Computed values

| crystal | symmetry | lab value | functional | remark | heat of formation [eV/atom] |
|---|---|---|---|---|---|
| rock-salt manganese(II) oxide | - | formation enthalpy = -385.22 kJ/mol (manganosite, 298 K, calorimetry) | r²SCAN+U | - | -2.0 |
| Ti2Ga | P63/mmc | formation enthalpy = -117 kJ/mol (powder, 298 K, direct synthesis calorimetry) | DFT (PBEsol) | - | -0.4 |
| cubic nickel chromite | - | formation enthalpy = -1375.7 kJ/mol (cubic, 298 K) | PBE+D3 | D3 may have made this false | -1.6 |
| LaPd5Al2 | Immm | - | DFT (r2SCAN) | - | -0.8 |
| InSnI3 | R3c | - | r²SCAN+rVV10 | - | -0.5 |
| K2HgSnS2Te2 | Fmm2 | - | PET-MAD-S 1.6 (machine-learned potential) | - | -0.7 |
| LiBiSi2O6 | C2/c | - | hybrid DFT (HSE06) | - | -2.4 |
| Li6H5F | C2/m | - | DFT (LDA) | - | -1.0 |
| Cu2ZnO4 | Pbcm | - | DFT (r2SCAN) | - | -0.9 |
| TiCrRhGa | F-43m | - | DFT (r2SCAN) | - | -0.5 |
| Ti10VSb5 | I422 | - | DFT (r2SCAN) | - | -0.5 |
| VMoN | P31m | - | DFT (LDA) | doubtful: it includes the strain energy of another functional's geometry | -0.9 |
| Ti5Si4 | P41212 | formation enthalpy = -707 kJ/mol (direct reaction calorimetry) | r²SCAN+SOC | doubtful: it includes the strain energy of another functional's geometry | -0.8 |
| Zr2SiSe | Cmcm | - | DFT (r2SCAN) | - | -1.2 |
| LiSc(CN2)2 | Pbcn | - | DFT (r2SCAN) | - | -0.9 |
| Fe2As | P4/nmm | - | DFT (r2SCAN) | - | 0.0 |